Calculated properties

intermetallic Ba₅Pd₃ (C2/m)
functional: r2SCAN
average volume per atom: 36.8 Å³ per atom

diamond cubic Sn, biaxially strained by +1% in the (110) plane
functional: HSE06
average volume per atom: 35.7 Å³ per atom
experiment: unstrained Sn (Fd-3m): volume 34.19 Å³/atom (diffraction)

rhombohedral CrBr₃
functional: r²SCANh
average volume per atom: 28.2 Å³ per atom
experiment: volume 25.74 Å³/atom (diffraction)

V4GaSn (P4/mmm)
functional: SevenNet-l3i5 (machine-learned potential)
average volume per atom: 15.1 Å³ per atom

hafnium zirconium nitride (HfZr₃N₂) (Amm2)
functional: PBEsol
average volume per atom: 15.6 Å³ per atom

beta-SnF₂
functional: r2SCAN
average volume per atom: 18.3 Å³ per atom
experiment: volume 18.11 Å³/atom (diffraction)

Li4CuTaO6 (C2)
functional: r2SCAN
average volume per atom: 9.0 Å³ per atom

scandium niobium vanadium oxide (Sc₂NbVO₈) (I-4m2)
functional: PBEsol
average volume per atom: 12.2 Å³ per atom